AuP (space group Imma) by HSE06 => computed bandgap energy 1.14 eV
Hg3ZnSe4 (space group I-42m) by HSE06 => computed bandgap energy 0.37 eV
W4Mo (space group Fmmm), +2.4% uniaxial strain along [010] by PBEsol => computed bandgap energy 0.00 eV
NaZnP (space group P4/nmm) by HSE06 => computed bandgap energy 1.77 eV
LiAgPb$_2$I$_6$ (lithium silver lead iodide) (space group R3, no. 146), 8 GPa by DSH => computed bandgap energy 3.50 eV
SrBPO5 (space group P3121) by r2SCAN => computed bandgap energy 6.28 eV
Tl$_2$CdZnF$_6$ (thallium cadmium zinc fluoride) (space group Fm$\bar{3}$m, no. 225) by AM05 => computed bandgap energy 4.00 eV
Cd$_2$PSb$_3$Sn$_2$ (space group C2, no. 5) by HSE06 => computed bandgap energy 0.35 eV
Ta-Pt-Al compound TaPt$_2$Al (space group P4/mmm, no. 123) by LDA => computed bandgap energy 0.00 eV
C$_6$H$_6$N$_2$O$_4$S (space group Cc, no. 9), [001]–[010] shear strain: +0.75% by revM06 => computed bandgap energy 5.72 eV
EuTiV$_2$O$_8$ (europium titanium vanadium oxide) (space group C2, no. 5) by HSE06 => computed bandgap energy 0.31 eV
WGaCl$_6$ (tungsten gallium chloride) (space group F$\bar{4}$3m, no. 216) by HSE06 => computed bandgap energy 0.00 eV
CsCuO$_2$Rb$_4$Se (space group P4/mmm, no. 123) by HSE06 => computed bandgap energy 2.27 eV
Nb-Pd-Ga compound Nb$_2$Pd$_8$Ga (space group Immm, no. 71) by r2SCAN => computed bandgap energy 0.00 eV
Mg-La-Zn compound MgLa$_3$Zn$_4$ (space group R$\bar{3}$m, no. 166), (10$\bar{1}$0)-oriented surface, d$_{slab}$ = 7.3 Å by HSE06 => computed bandgap energy 0.00 eV
BiISe (space group P6$_3$mc, no. 186) by DD-RSH-CAM => computed bandgap energy 2.30 eV [observed: BiISe (Pnma): band gap 1.29 eV (powder, diffuse reflectance)]